First-principles data

We ran r²SCAN+U shifted to the HSE06 gap on CrVF5 (C2/c) and found that its refractive index nearly perpendicular to (100) at a wavelength of 589 nm is 1.59, its refractive index n for 589 nm light polarised at 6° to the c axis is 1.61 and its refractive index along the b axis at 589 nm is 1.84.

When neutral antisite Ni on the Pt sublattice (Ni_{Pt}) (site 2 of 4) in TiPt4Ni3Si8 (Pm) (supercell size: 32 atoms) is calculated with AM05, the DOS near EF (about ±0.4 eV) is 0.434 states/eV per atom.

When CsCl-type ScIr is calculated with HSE06 + spin-orbit coupling, the intrinsic electrical conductivity divided by the relaxation time at 300 K is 100 ×10¹⁸ per Ω m s, the intrinsic electrical conductivity divided by the relaxation time at 600 K is 110 ×10¹⁸ per Ω m s and the intrinsic electrical conductivity divided by the relaxation time at 900 K is 120 ×10¹⁸ per Ω m s.

We ran DFT (r2SCAN) on ScZrNiRu (F-43m) and found that its E_form is -0.55 eV per atom.

When Co2Pt8ZnCd (I4/mmm) (at 5 gigapascals) is calculated with MACE-MPA-0 (machine-learned potential), the minimum optical phonon frequency ω_min at the Γ point (imaginary modes negative) is 58.58 cm^-1.

When p-type conduction in CuGaSnSe4 (I-4) is calculated with r²SCAN + spin-orbit coupling (remark: The undoped crystal's own electrons and holes change the coefficient by 10 μV/K or more up to 10¹⁹ per cm³ at 900 K, and the second set's often at heavier doping and lower temperature too. Those values hang on the gap, and on giving electrons and holes the same relaxation time. r2SCAN usually makes a gap too narrow. HSE06 gives these bands a gap of 1.31 eV), the maximum S²σ/τ at 300 K is 15 ×10¹⁰ W/(m K² s), the maximum S²σ/τ at 600 K is 45 ×10¹⁰ W/(m K² s) and the maximum S²σ/τ at 900 K is 66 ×10¹⁰ W/(m K² s).

When KPH4 (Cmcm) is calculated with DFT (r2SCAN), the theoretical minimum vertical gap between the valence and conduction bands is 2.86 eV.

We ran DFT (r2SCAN) on wurtzite-derived beryllium silicon nitride and found that its phonon thermal conductivity κph in the direction where it is highest, from the Boltzmann equation with r2SCAN at 300 K is 146.64 W m⁻¹ K⁻¹.

When the tetragonal AgLaOS(001)/cubic YN(100) heterojunction is calculated with r²SCAN+rVV10 with HSE06 band edges, the VBO (AgLaOS − YN) is -0.582 eV and the CBO (AgLaOS − YN) is 0.747 eV.

We ran hybrid DFT (HSE06) on the (31-1) surface of Sr2Ru3O8 (C2/m) (ending in O over O and Ru, from the bulk band edges) and found that its E_vac − E_CBM is 3.65 eV.

We ran DFT (r2SCAN) on hafnium molybdate (P213) and found that its shear modulus μ is 32 GPa and its modulus of elasticity in tension is 87 GPa.

We ran r²SCAN + spin-orbit coupling on molybdic anhydride (Cmcm) and found that its S (undoped, 900 K) is -524 uV/K.

We ran DFT (r2SCAN) on TiCoNi2 (P4/mmm) and found that its DOS(EF) is 0.43 per eV per atom.

We ran DFT (r2SCAN) on U3B2C4 (Immm) and found that its bandgap calculated with spin–orbit coupling (SOC) is 0.00 eV.

When α-copper(II) niobate is calculated with DFT (r2SCAN), the shear modulus μ is 59.3 GPa, the modulus of elasticity in tension is 153 GPa, the Poisson's coefficient ν is 0.29, the mass per unit volume is 5.58 g/cm3, the bulk modulus of elasticity is 115 GPa and the universal anisotropy index A^U is 0.48. Experiment gives CuNb2O6 (phase not stated) a density of 5.6 g/cm³.

We ran DFT (r2SCAN) on Ga2GeO4 (Ama2) and found that its electric field gradient Vzz at Ga is -6.47 ×10²¹ V/m², its asymmetry parameter of the electric field gradient at Ga is 0.59, its unsigned quadrupole coupling constant (QCC) of Ga is 26.7 MHz, its highest ν_NQR(Ga) is 14.1 MHz, its electric field gradient Vzz at Ge is -18.2 ×10²¹ V/m² and its asymmetry parameter of the electric field gradient at Ge is 0.18.

When C14H16B2F4N4 (P21/c) is calculated with r²SCAN + spin-orbit coupling, the valence-band spin splitting is 0.00 meV, the valence-band spin-splitting coefficient α is 0.00 eV Å, the conduction-band spin splitting Δc is 0.00 meV and the k-linear conduction-band spin-splitting coefficient is 0.00 eV Å.

We ran DFT (PBEsol) on MgY2SiO6 (R-3) (remark: without LO-TO splitting) and found that its highest phonon wavenumber at q = 0 (without LO–TO splitting) is 766 cm^-1.

When KBCl4 (P21/m) is calculated with r²SCAN+rVV10, the bulk-to-shear modulus ratio is 2.58, the longitudinal speed of sound is 3.09 km s⁻¹, the speed of sound (transverse waves) is 1.56 km s⁻¹, the average elastic wave velocity vm is 1.75 km s⁻¹, the TD is 175 K and the lower limit of lattice thermal conductivity is 0.39 W m⁻¹ K⁻¹.

We ran DFT (r2SCAN) on the (1 3 0) face of MgTa2N4 (Cmcm) (top layer N, then Mg, from the bulk band edges) and found that its E_vac − E_CBM is 4.08 eV.

We ran DFT (r2SCAN) on La2Pd5Ge2 (P4/mmm) and found that its 5d-projected local density of states at the Fermi level per eV per lanthanum atom is 0.57, its 4f-projected local density of states at the Fermi level per eV per lanthanum atom is 0.053, its 4d-projected local density of states at the Fermi level per eV per palladium atom is 0.23, its 4s-projected local density of states at the Fermi level per eV per germanium atom is 0.027 and its 4p-projected local density of states at the Fermi level per eV per germanium atom is 0.52.

When melt-quenched amorphous (Ta2O5)0.389(PbO)0.403(TiO2)0.111(GeO2)0.097 is calculated with r²SCAN+rVV10 (remark: a learned potential made the glass; this method failed its lab check; its conductivities tend to be low), the κAF at 600 K is 0.648 W m⁻¹ K⁻¹.

When C2H10CeCl3O3 (P-1) is calculated with r²SCAN+rVV10, the E(VB) − E(VB−1) in the spin channel of the valence-band maximum is 0.02 eV and the E_VBM − E_VBM(opposite spin) is 2.62 eV.

When ditin trisulfide (P21/m) is calculated with r²SCAN+rVV10, the constant-volume specific heat capacity at 298 K is 0.347 kJ/(kg K).

When Nb6RhPt5 (Immm) is calculated with DFT (r2SCAN), the CIELAB lightness L* is 84, the CIELAB a* is -1, the CIELAB yellow-blue coordinate b* is 5 and the chroma C* is 5.

When La2AgSe (Cmcm) is calculated with r²SCAN+rVV10, the K0 is 63 GPa.

When TiIr (Cmmm) (+0.75% biaxial strain in the (001) plane) is calculated with MACE-MPA-0 (machine-learned potential), the average volume per atom is 15.1 Å³ per atom. Experiment gives unstrained TiIr (P4/mmm) a volume of 15.21 Å³/atom (diffraction).

When BaLaPd2As2 (P-3m1) is calculated with DFT (r2SCAN), the C11 is 147 GPa, the C12 is 81.9 GPa, the C13 is 39.5 GPa, the C33 is 114 GPa, the C44 is 30.5 GPa and the C14 is -0.4 GPa.

We ran DFT (r2SCAN) on Tl2AgAl3Si3O12 (Cc) and found that its K0 is 30 GPa.

We ran r²SCAN+rVV10 on TlAgPaTe3 (Cmcm) and found that its E above hull is 0.0 meV atom⁻¹, its E_coh is 4.01 eV per atom, its mass per unit volume is 8.01 g/cm3 and its ΔEf with SOC is -0.668 eV per atom.

When LaAl4Cm3O12 (R32) is calculated with DFT (r2SCAN), the bandgap calculated with spin–orbit coupling (SOC) is 3.35 eV.

When EuYGe2O7 (C2) is calculated with DFT (r2SCAN), the E above hull is 28 meV atom⁻¹, the E_coh is 5.74 eV per atom and the mass per unit volume is 5.23 g/cm3.